CaLaPt intermetallic in Amm2 by DFT (r2SCAN) => average Bader charge of Ca 1.19 e, average Bader charge of La 1.13 e, average Bader charge of Pt -2.32 e
BiGaO3 (bismuth gallium oxide) in Cm by DFT (r2SCAN) (remark: without LO-TO splitting) => highest optical phonon frequency at Γ 650 cm^-1
YNi6Si4 (yttrium nickel silicide) in P-6m2 by DFT (r2SCAN) => ρλ figure of merit along the worst transport axis 20.6 ×10⁻¹⁶ Ω m²
AuGaSe2 (gold gallium selenide) in C2 by AFQMC on cohesion (with the RPA's size correction) => cohesive energy from auxiliary-field quantum Monte Carlo 3.29 eV atom⁻¹, ratio of the correlation contribution to the total cohesive energy 49 %
Hf2ZrRu3 intermetallic in P-3m1 by DFT (r2SCAN) => colour parameter L* 76, redness (a*) 2, color parameter b* 4, chroma (C*ab) 4
Cu3TeS3Cl in R3m by DFT (r2SCAN) => cell volume per atom 20 Å3/atom; vs experiment: volume = 20.34 Å³/atom (293 K, diffraction)
R3m NiS(10-11) on P-421m BaS3(001) by r2SCAN+rVV10 with HSE06 band edges (remark: this method failed a lab check: a barrier's change between two metals on one substrate) => n-SBH 1.37 eV, p-SBH 1.08 eV
Na2InBiI6 (sodium indium bismuth iodide) in R3, Hf_Bi center, 1-in-4 replacement by r2SCAN+D3(BJ) => cell spin magnetic moment 1 Bohr magnetons, largest single-site spin moment (m_max) 0.575 Bohr magnetons
CuC2N3 in Cmcm by hybrid DFT (HSE06) => calculated Eg 3.4 eV
beta-Ni2As2O7 (110) in C2/m, terminated by 2 O, with Ni beneath, from the bulk band edges by r2SCAN+U => surface electron affinity (EA) 4.6 eV
BaPtZn intermetallic in P6_3/mmc, +2% strain along [11-20], no Poisson relaxation by DFT (r2SCAN) => lowest zone-center optical phonon frequency (negative if imaginary) 46.01 cm^-1
Ga3B4P7 in I-4m2, -2% biaxial strain parallel to (100) by MACE-MPA-0 (machine-learned potential) => lowest zone-center optical phonon frequency (negative if imaginary) 69.11 cm^-1